Task: estimate the DFT (r2SCAN) result for fcc iridium in #225 (+4.5% shear strain between [001] and [110]).
Answer: density of states within about 0.2 eV of the Fermi level 0.885 states/eV per atom, mean Fermi velocity 8.034 10⁵ m/s, Drude plasma energy (mean over directions) 10.82 eV, resistivity times mean free path, ρλ (mean over directions) 3.702 10⁻¹⁶ Ω m², energy relative to the unstrained cell 25.14 meV/atom and shear stress 12.62 GPa
Experimentally, Ir (Fm-3m) has a product of resistivity and mean free path of 3.8 10⁻¹⁶ Ω m² (film, 295 K, by Fuchs' model, Fuchs-Sondheimer fit of resistivity against thickness).

Task: estimate the DFT-LDA result for bcc sodium.
Answer: density of states within about 0.2 eV of the Fermi level 0.432 states/eV per atom, mean Fermi velocity 10.96 10⁵ m/s, shear modulus (Hill average) 3.03 GPa, Young's modulus (Hill average) 8.19 GPa, elastic constant C11 10.20 GPa and elastic constant C12 8.77 GPa
Experiment gives it a shear modulus of 2.1 GPa (Voigt-Reuss-Hill average of measured elastic constants), a Young's modulus of 3.9 GPa (polycrystal, 295 K, nanoindentation), a C11 of 7 GPa (bcc, single crystal, 298 K) and a C12 of 6.22 GPa (cubic, single crystal, 299 K).

Q: What does DFT-LDA give for TiTaN in #156?
A: The density of states within about 0.2 eV of the Fermi level is 0.272 states/eV per atom and the mean Fermi velocity is 3.677 10⁵ m/s.

Task: estimate the DFT (PBE) result for Mo<sub>3</sub>NbN<sub>4</sub> in #123 (on the lattice of Ti3NbN4).
Answer: density of states within about 0.2 eV of the Fermi level 0.636 states/eV per atom